First-principles data

tetragonal AgAuCl$_{6}$Cs$_{2}$ [I4/mmm]; r²SCAN+rVV10; mass density: 4.57 g/cc; energy above the convex hull of competing phases: -16 meV per atom; cohesive energy of the solid: 3.02 eV/atom
monoclinic CsO$_{5}$Ti$_{2}$Tl [Cm]; r2SCAN; volume per atom: 17.4 A^3/atom
tetragonal CsI$_{5}$Sn$_{2}$ [I4/mcm]; r²SCAN+rVV10; mass density: 5.15 g/cc; energy above the convex hull of competing phases: 6 meV per atom; cohesive energy of the solid: 2.73 eV/atom
Ca2Fe2O5 [Pmc21]; r²SCAN+U+rVV10; volume per atom: 12.6 A^3/atom; vs observed: Ca2Fe2O5 (Pnma): volume 12.40 Å³/atom (diffraction)
cubic NbV$_{3}$ [Fm-3m]; PBEsol; volume per atom: 14.1 A^3/atom
monoclinic CaLi$_{3}$N$_{3}$Si [C2/m]; r2SCAN; mass density: 2.68 g/cc; cohesive energy of the solid: 4.29 eV/atom
Cs3Pb2F7 [Pnma]; a symmetry test for piezoelectricity; abs(d$_{33}$): 0.0 pC/N; maximum electromechanical coupling coefficient k_t²: 0.0 %; maximum longitudinal piezoelectric strain coefficient: 0.0 pC/N; e$_{33}$,max: 0.00 C/m²; maximum effective transverse piezoelectric coefficient e$_{31}$,f: 0.00 C/m²; maximum longitudinal piezoelectric voltage coefficient: 0 mV m/N
rhombohedral KS$_{2}$Y [R-3m]; PBEsol; mass density: 3.183 g/cc; average nearest-neighbor distance: 2.842 angstrom; unit-cell parameter a: 3.995 angstrom; lattice parameter c: 21.76 angstrom; average distance from the K site to its 6 nearest neighbors: 3.155 angstrom; vs observed: a = 4.022, c = 21.856 Å (NaFeO2 type)